* Na2BeGeAs2 (P3m1): r²SCAN volume per atom 21 Å3/atom
* AgC2N5 (P21/c): r²SCAN volume per atom 13 Å3/atom
* Li3UO4 (I4/mmm), uniaxially strained by +1% along [100]: HISS volume per atom 10 Å3/atom
* NaCaBN2 (I-4m2): LDA volume per atom 17 Å3/atom
* Al4NPAs2 (P-42m), -1% (001) biaxial strain: HSE06 volume per atom 18 Å3/atom
* Li2V6O13 (C2/m): r²SCAN volume per atom 11 Å3/atom; vs experiment: volume 11.09 Å³/atom (293 K, diffraction)
* SrPtCu4 (P-6m2): r²SCAN volume per atom 16 Å3/atom
* Na2DyIO6 (P21/c): r²SCAN volume per atom 13 Å3/atom
* Mg2Co5NiB2 (P4/mbm): r²SCAN volume per atom 11 Å3/atom
* C2ClNO (P-1): r2SCAN+D3(BJ)-ATM volume per atom 17 Å3/atom
* Co3PdGa4 (Pmmm): r²SCAN volume per atom 13 Å3/atom
* SrHg2InBi (C2/m), +2% (010) biaxial strain: vdW-DF volume per atom 32 Å3/atom
* Y3ScGa2Se6 (Cm), -0.8% (100) biaxial strain: PBEsol volume per atom 23 Å3/atom
* Rb2BiPuTe4 (P2/m): r2SCAN+rVV10 volume per atom 38 Å3/atom
* Sc4Co (I4/m): r²SCAN volume per atom 21 Å3/atom
* ordered Cs0.25Rb0.25Li0.5Br (Amm2): PBEsol volume per atom 32 Å3/atom
* Mo3Co3C (Fd-3m): r²SCAN volume per atom 12 Å3/atom
* K2Y2ZrSe6 (C2/m): r2SCAN+rVV10 volume per atom 30 Å3/atom
* Co5Ga6 (Immm), uniaxially strained by -2% along [100]: r²SCAN volume per atom 12 Å3/atom
* Cs2KGeBr5 (Cmc21): r2SCAN+rVV10 volume per atom 37 Å3/atom
* Zr2MnB2 (P4/mbm): r²SCAN volume per atom 13 Å3/atom
* VGa3Sb4 (P-43m): r2SCAN+rVV10 volume per atom 29 Å3/atom
* Sc2RuSn (P4/mmm): PBEsol volume per atom 19 Å3/atom
* NbMo2 (P-3m1): r²SCAN volume per atom 16 Å3/atom
* TaTiMn (Imma): PET-OMat-S (machine-learned potential) volume per atom 15 Å3/atom
* Zr2PtAu3 (P4mm): r²SCAN volume per atom 18 Å3/atom
* trirutile Cr2TeO6: r2SCAN+U+rVV10 volume per atom 10 Å3/atom; vs experiment: volume 10.35 Å³/atom (diffraction)
* K2TiCl2I4 (C2/m): r²SCAN volume per atom 36 Å3/atom
* La2AgZn4In3 (P-4m2): r²SCAN volume per atom 22 Å3/atom
* Mn2PtGe (P4/mmm), uniaxially strained by -3.6% along [100]: PBEsol volume per atom 13 Å3/atom
* Sn3Ge2C (I-4m2): HSE06 volume per atom 24 Å3/atom
* PtAg6Au5 (Immm): r²SCAN volume per atom 17 Å3/atom